Calculated properties

| formula | symmetry | system | functional | average volume per atom [A^3/atom] | lab value |
|---|---|---|---|---|---|
| AlTi4N3 | P63/mmc | - | DFT (r2SCAN) | 11.2 | volume = 11.33 Å³/atom (diffraction) |
| rubidium strontium aluminum fluoride (RbSrAlF6) | Imma | - | DFT (r2SCAN) | 15.8 | - |
| cesium indium chloride (CsIn3Cl8) | P-3m1 | - | r2SCAN+rVV10 | 41.2 | - |
| W-Mo compound W3Mo | P4/nmm | - | DFT (r2SCAN) | 15.8 | - |
| LaVO4 | P21/c | - | r2SCAN0 | 13.7 | volume = 13.90 Å³/atom (293 K, diffraction) |
| Rh-Ni-Ga compound Rh2NiGa | Fm-3m | - | DFT (r2SCAN) | 13.0 | - |
| Zr-Ta compound Zr5Ta | P-62m | - | EAM (force field) | 22.4 | - |
| barium indium oxide (Ba2InO4) | I4/mmm | - | DFT-LDA | 16.1 | - |
| radium titanium oxide (RaTiO3) | Pm-3m | - | PET-MAD-S 1.6 (machine-learned potential) | 13.3 | - |
| scandium vanadium carbide (Sc3VC4) | Immm | - | DFT (r2SCAN) | 11.7 | - |
| Hf4SiC2Sb | P-6m2 | - | DFT (r2SCAN) | 16.4 | - |
| cesium copper arsenide (CsCuAs) | C2/m | -1% (100) biaxial strain | HSE12s | 31.7 | - |
| Ba3BiRuIrO9 | Cc | - | DFT (r2SCAN) | 15.1 | - |
| Tl2PaNpSe4 | P2/m | - | r2SCAN+rVV10 | 29.4 | - |
| Y-Hf-Ga compound YHf2Ga9 | P4/mmm | - | DFT (r2SCAN) | 17.5 | - |
| K2Li4PSb | Pmm2 | - | DFT (r2SCAN) | 24.7 | - |
| copper antimonide (Cu4Sb) | I4/m | - | MACE-MPA-0 (machine-learned potential) | 14.2 | - |
| cesium gold cadmium selenide (CsAuCdSe2) | Cmme | +1.5% (001) biaxial strain | WC | 30.3 | - |
| nickel palladium selenide (NiPd6Se4) | P2_12_12 | - | DFT (r2SCAN) | 17.2 | - |
| radium aluminum indium telluride (RaAlInTe4) | I222 | uniaxial [100] strain of +1.2% | PET-MAD-S 1.6 (machine-learned potential) | 39.5 | - |
| tantalum niobium oxide (TaNbO5) | Pm | - | PET-OMat-S (machine-learned potential) | 14.3 | - |
| scandium tin bismuth nitride (Sc4SnBiN2) | P-6m2 | - | DFT (r2SCAN) | 17.3 | - |
| Si3Ge2Sn | Imm2 | - | AM05 | 23.3 | - |
| La4S2I3 | P-3m1 | - | r2SCAN+rVV10 | 32.0 | - |
| zinc lead telluride (Zn3PbTe4) | Pm-3m | - | vdW-DF2 | 31.4 | - |
| hafnium chromium silicide (Hf15Cr16Si16) | Cm | nonmagnetic calculation | DFT (r2SCAN) | 15.2 | - |
| calcium lanthanum vanadium oxide (Ca2La3V3O13) | P6_3/m | - | DFT (r2SCAN) | 14.5 | - |
| carbon diselenide (CSe2) | Pa-3 | under an applied pressure of 2 GPa | DFT-LDA | 23.8 | - |
| zirconium manganese silicide (ZrMnSi) | P-62m | - | DFT (r2SCAN) | 16.3 | - |
| CaLa15ThIr15O48 | P1 | - | r2SCANh | 12.7 | - |
| cadmium scandium sulfide (CdSc2S4) | Fd-3m | - | vdW-DF3-opt2 | 22.0 | - |
| CuPt-ordered In2SbAs | - | - | hybrid DFT (HSE06) | 31.8 | - |